Measured properties

- Ba3Zr2S7 (I4/mmm, 24 atoms per cell, 295 K): unit cell volume (measured) 637.1 Å³, or 26.55 Å³ per atom